First-principles data

r²SCAN run on tetragonal Al2Mn5Si3 in P4/nmm finished: volume = 13.4 Å³ per atom
r²SCAN run on tetragonal K2SBrCl5 in I4mm finished: volume = 26.5 Å³ per atom
r²SCAN run on hexagonal La5Ge3C in P63/mcm finished: volume = 27.4 Å³ per atom
r2SCAN+rVV10 run on orthorhombic GaCa2SbSe5 in Cmc21 finished: volume = 24.9 Å³ per atom
r2SCAN+rVV10 run on tetragonal C12H36Cl2P4W in I-42m finished: volume = 9.5 Å³ per atom
r2SCAN+rVV10 run on InPS4 in P-1 finished: volume = 23.2 Å³ per atom [expt.: InPS4 (I-4): volume = 23.87 Å³/atom (diffraction)]
HSE06 run on monoclinic Al5Cu3IrRu in Cm finished: volume = 14.2 Å³ per atom
r2SCAN+rVV10 run on LaHBr2 in P63/mmc finished: volume = 25.4 Å³ per atom
N12 run on CaAl2Bi2 in R-3m finished: volume = 29.7 Å³ per atom
PET-OMat-S (machine-learned potential) run on trigonal AlInNSb in P3m1 finished: volume = 22.2 Å³ per atom
r2SCAN+rVV10 run on orthorhombic SnAuTe in Pmn21 finished: volume = 26.8 Å³ per atom
r²SCAN run on tetragonal Zn4CuMg8 in I4/m finished: volume = 18.7 Å³ per atom
GFN1-xTB (tight binding) run on Sn5SiGe6 in P3m1 finished: volume = 27.4 Å³ per atom
optPBE-vdW run on rhombohedral Sb8S9 in R-3m, uniaxial strain ∥ [1-100]: -0.8% finished: volume = 26.4 Å³ per atom
PBEsol run on monoclinic Cr5ScN6 in C2/m, P = 4 GPa finished: volume = 8.7 Å³ per atom
r²SCAN run on rhombohedral Al7Au2Zr3 in R-3m finished: volume = 17.4 Å³ per atom